We ran r²SCAN on trigonal LaMnO6Os (P312) and found that its E_f is -2.23 eV/atom.
We ran r²SCAN on tetragonal AgCl2Cs (I-42d) and found that its mass density is 4.10 g cm⁻³ and its decomposition energy ΔEd (compound minus competing phases) is 36 meV atom⁻¹.
We ran GGA-PBEsol on ScLiGe (P63mc) and found that its D(E) averaged from about 0.2 eV below to about 0.2 eV above EF is 0.253 states/eV per atom, its VRH shear modulus G is 61.82 GPa, its Young's modulus E in the Hill approximation is 144.8 GPa, its elastic modulus C11 is 158.6 GPa, its elastic modulus C12 is 32.60 GPa and its elastic modulus C13 is 39.54 GPa.
When antiperovskite CInSc3 (Pm-3m) is calculated with PBEsol+SOC (remark: doubtful), the D(E) averaged from about 0.2 eV below to about 0.2 eV above EF is 0.156 states/eV per atom.
When Ta4CoBe (P4/mcc) is calculated with r²SCAN, the net magnetization is 0.00 μ_B/atom.
When wurtzite boron nitride is calculated with r²SCAN, the εs is 6.9. In experiments on BN (phase not stated), the static permittivity is 7.1 (298 K, from infrared measurement).
When NaCl-type barium oxide is calculated with PBE0@PBE, the calculated Eg is 4.09 eV. As measured, it has a band gap of 3.8 eV.
When titanium dioxide(B) (C2/m) (biaxially strained by +1.5% in the (100) plane) is calculated with GGA-PBEsol, the calculated Eg is 2.64 eV. Measurements on TiO2 (TiO2 (B), C2/m) find a band gap of 3.0 eV (n-type).
When orthorhombic AuCsO (Cmcm) is calculated with HSE, the calculated direct band gap is 2.83 eV.
We ran SevenNet-0 (machine-learned potential) on HfMoN2 (P-6m2) and found that its frequency of the lowest Γ-point optical mode (negative values denote imaginary frequencies) is 91.12 cm-1.
When tetragonal H4O20Si9 (I-4) is calculated with r2SCAN+rVV10, the mass density is 2.13 g cm⁻³, the decomposition energy ΔEd (compound minus competing phases) is 35 meV atom⁻¹ and the atomisation energy per atom is 5.98 eV/atom.
We ran GGA-PBE on VMoCo2 (Fm-3m) and found that its E_f is 0.08 eV/atom.
We ran r²SCAN on Hf4Ag3 (I4/mmm) and found that its average volume per atom is 19.9 A^3/atom.
We ran r2SCAN+rVV10 on orthorhombic B2C2O11Ta2 (Amm2) and found that its E_f is -2.30 eV/atom.
We ran r2SCAN+rVV10 on hexagonal Nb3Ta3Te8 (P-6) and found that its average volume per atom is 25.8 A^3/atom.
When tetragonal As2In3N (I-4m2) is calculated with GGA-PBEsol, the average volume per atom is 23.3 A^3/atom.
When zinc-blende ZnSe (F-43m) (at 1.5 GPa) is calculated with GGA-PBEsol, the hole effective mass (harmonic mean over directions) is 0.225 mₑ. In the lab, ZnSe (zincblende, F-43m) at ambient pressure shows a hole mass of 0.6 m_e.
We ran GGA-PBE on a (10-10)-oriented surface of rhombohedral AuPd (R-3m) (slab thickness = 4.1 Å) and found that its work function Φ is 5.34 eV.
We ran GGA-PBEsol on a (100)-oriented surface of tetragonal iron(II) tantalate (P42/mnm) (slab thickness = 4.8 Å) and found that its calculated Eg is 0.00 eV.
We ran HSE on hexagonal NaS7SiY3 (P63) and found that its calculated direct band gap is 3.30 eV.
We ran r2SCAN+rVV10, averaged at 300 K on orthorhombic AsCdNa (Pnma) and found that its ⟨mh*⟩ is 0.63 mₑ.
When trigonal Cd3S2Se (P3m1) (biaxially strained by -1% in the (0001) plane) is calculated with Stillinger-Weber (force field), the frequency of the lowest Γ-point optical mode (negative values denote imaginary frequencies) is 70.48 cm-1.
When rock-salt calcium sulfide (uniaxial strain ε = +2% along [001]) is calculated with PBEsol+D3, the calculated direct band gap is 3.102 eV. Measurements on unstrained CaS (NaCl structure, Fm-3m) find a smallest direct gap of 5.34 eV (2 K, at X).
When 2-nm TiN containing (Al, C) co-doped Σ5(210) grain boundaries is calculated with GGA-PBE, the copper solution energy E_sol is 0.768 eV, the Cu migration barrier is 0.809 eV and the GB energy is 1.64 J m⁻².
When hexagonal Al3Be2CoTh3 (P-62m) is calculated with r²SCAN, the ρ(300 K) is 89.4 uOhm cm.
We ran GGA-PBEsol on rhombohedral In2MgO6Zn2 (R3m) (biaxially strained by +0.8% in the (0001) plane) and found that its hole effective mass (harmonic mean over directions) is 1.278 mₑ, its E(ε) − E(0) is 1.262 meV atom⁻¹ and its mean in-plane stress σ∥ (positive = tensile) is 2.166 GPa.
When orthorhombic ferrous sulfate (Pnma) is calculated with r2SCAN+U, the average volume per atom is 11.9 A^3/atom. In the lab, FeSO4 (Pnma) shows a volume of 11.81 Å³/atom (293 K, diffraction).
We ran r²SCAN on cubic N4NaZr3 (Pm-3m) and found that its net magnetization is 0.00 μ_B/atom.
When wurtzite magnesium sulfide (P63mc) (gap: HSE06, wavelength: 589, thickness: 500) is calculated with an independent-particle absorption spectrum (r2SCAN, shifted to HSE06's gap), the calculated absorption onset relative to the band gap is 0.09 eV, the difference in optical absorption threshold between polarizations is 0.11 eV, the linear absorption coefficient at a wavelength of 589 nm is 0.00 per μm, the photovoltaic efficiency limit for an absorber thickness of 500 nm is 0.0 %, the n(589 nm) is 2.02 and the birefringence at 589 nm is 0.017. In experiments on MgS (B1, Fm-3m), the refractive index is 2.271 (at 589 nm).
When YbZnSi (P63/mmc) is calculated with r²SCAN, the net magnetization is 0.00 μ_B/atom.
When C15 Mo2Zr (Fd-3m) is calculated with GGA-PBE, the average volume per atom is 18.3 A^3/atom. In the lab, it shows a volume of 17.92 Å³/atom (diffraction).
When triclinic MoNaSe2 (P-1) (spin-unpolarized) is calculated with r²SCAN, the mass density is 5.80 g cm⁻³ and the atomisation energy per atom is 3.80 eV/atom.